Table 2. Electron affinity of some elements
Element	EA (eV)
Bi	0.94
At	2.42
Rn	unbound
Th	0.61